Computed values

We ran MACE-MPA-0 (machine-learned potential) on In2Ir2Ca in I4/mmm (relaxed from Fmmm) and found that its cell volume per atom is 22 Å^3/atom. When AlBe2AgTe4 in I-4 is calculated with r2SCAN+rVV10, the cell volume per atom is 26 Å^3/atom. We ran r2SCAN meta-GGA on RhNaGeO4 in Imma and found that its cell volume per atom is 11 Å^3/atom. We ran MACE-MPA-0 (machine-learned potential) on NiCo2Zr2 in Immm ((001) in-plane biaxial strain of +0.8%) and found that its cell volume per atom is 15 Å^3/atom. When Co5FrSe8 in C2/m is calculated with r2SCAN meta-GGA, the cell volume per atom is 20 Å^3/atom. We ran AM05 on Hg3Se2Br2 in C2/m and found that its cell volume per atom is 31 Å^3/atom. In experiments on Hg3Se2Br2 (C2/m), the volume is 28.79 Å³/atom (diffraction). We ran r2SCAN meta-GGA on inverse perovskite InSc3N (ε_[110] = -1.2%, uniaxial) and found that its cell volume per atom is 18 Å^3/atom. As measured, unstrained InSc3N (Pm-3m) has a volume of 17.60 Å³/atom (diffraction). When NiTa11Si24 in C2 is calculated with r2SCAN meta-GGA, the cell volume per atom is 14 Å^3/atom. When cubic SrF2 in Fm-3m is calculated with DFT (PBE), the cell volume per atom is 17 Å^3/atom. As measured, it has a volume of 15.54 Å³/atom (diffraction). When MnFe3 in P2/m is calculated with BEEF-vdW, the cell volume per atom is 11 Å^3/atom. We ran r2SCAN+rVV10 on SrK4P2S8 in Ibam and found that its cell volume per atom is 26 Å^3/atom. When ThTe3O8 in Ia-3 is calculated with HSE06 hybrid DFT, the cell volume per atom is 18 Å^3/atom. We ran RPBE on ilmenite-type BiNaO3 and found that its cell volume per atom is 16 Å^3/atom. Measurements on it find a volume of 14.30 Å³/atom (diffraction). When Zn2La3Si2 in Immm is calculated with r2SCAN meta-GGA, the cell volume per atom is 25 Å^3/atom. We ran DFT (PBEsol) on AlZr3N in Cmcm (ε_[010] = +3%, uniaxial) and found that its cell volume per atom is 17 Å^3/atom. We ran DFT (PBEsol) on Zn2HgCd3Se6 in P1 and found that its cell volume per atom is 26 Å^3/atom.